ordered AlSb0.75As0.25 (P-43m) by PBEsol => C44 39.31 GPa
Sn3S2Se4 (C2/m), two-dimensional (2D) nanosheet, 1-layer by PBE+D3(BJ) => E_vac − E_CBM 5.17 eV
Na3BiMg2O6 (C2/m) by r²SCAN => average volume per atom 11.3 Å^3/atom
Cs2Cu4ClF11 (C2) by r²SCAN => average volume per atom 15.6 Å^3/atom
InGaN2 (R3m), +3% uniaxial strain along [0001], other dimensions held by PBE (remark: doubtful: so small a gap may close between the k-points) => calculated energy gap 0.05 eV [lab value: In0.5Ga0.5N (alloy, wurtzite, P63mc): band gap = 1.75 eV (film, 295 K, optical absorption)]
beta-cuprous mercuric iodide (I-42m) by HSE06 => calculated direct band gap 1.78 eV [lab value: Cu2HgI4 (I-42m): band gap = 1.96 eV (film, optical measurement)]
zinc-blende ZnS (F-43m), -1% (001) biaxial strain by PBE => ΔE vs. the undeformed cell 1.327 meV/atom, mean in-plane stress (negative in compression) -0.908 GPa
ordered Cs0.5Li0.5NH2 (P6222) by r2SCAN+rVV10 => magnetization M 0.00 μB/atom